* KFe2As2 in I4/mmm: PBEsol+Gutzwiller quasiparticle mass renormalisation m*/m_DFT within the Gutzwiller approximation (GA) 1.29, γ per f.u. (Gutzwiller) 21.1 mJ/(mol K²), Gutzwiller rms local moment √⟨m_z²⟩ at the most magnetic site 1.78 Bohr magnetons [experiment: Sommerfeld coefficient 94 mJ/(mol K²) (from the heat capacity, on a single crystal)]
* rutile GeO₂: DFT-PBEsol lowest q = 0 optical phonon frequency ν_opt (minus sign if imaginary) 151.3 cm⁻¹, mean coefficient of linear thermal expansion at T = 300 K 5.465 ppm/K, CTE perpendicular to c at 300 K 6.884 ppm/K, linear expansion coefficient α_∥c at 300 K 2.625 ppm/K, heat-capacity-weighted average of the mode Grüneisen parameters at 300 K 1.195, constant-pressure heat capacity at 300 K 52.35 J/(mol K) [experiment: linear thermal expansion coefficient 4.51 10⁻⁶/K (tetragonal, 300 K, directional average), linear thermal expansion coefficient 6.1 10⁻⁶/K (rutile, in the basal plane, 298 K), linear thermal expansion coefficient 1.7 10⁻⁶/K (rutile, along c, 298 K), Grüneisen parameter 1.166 (rutile, 293 K, thermal, from Hill average bulk modulus, ultrasonic pulse), heat capacity 50.166 J/(mol K) (crII, 298.15 K)]
* LiTlSe₂ in I-42d, #122: PET-OMAD-S (machine-learned potential) lowest q = 0 optical phonon frequency ν_opt (minus sign if imaginary) 42.88 cm⁻¹, mean coefficient of linear thermal expansion at T = 300 K 5.381 ppm/K, heat-capacity-weighted average of the mode Grüneisen parameters at 300 K 0.334, constant-pressure heat capacity at 300 K 92.96 J/(mol K), third-law entropy at 298.15 K 157.20 J/(mol K)
* LaScO₃ in P-6m2, #187: DFT-PBEsol lowest q = 0 optical phonon frequency ν_opt (minus sign if imaginary) 109.1 cm⁻¹, mean coefficient of linear thermal expansion at T = 300 K 8.122 ppm/K, CTE perpendicular to c at 300 K 8.042 ppm/K, linear expansion coefficient α_∥c at 300 K 8.282 ppm/K, heat-capacity-weighted average of the mode Grüneisen parameters at 300 K 1.476, constant-pressure heat capacity at 300 K 104.60 J/(mol K)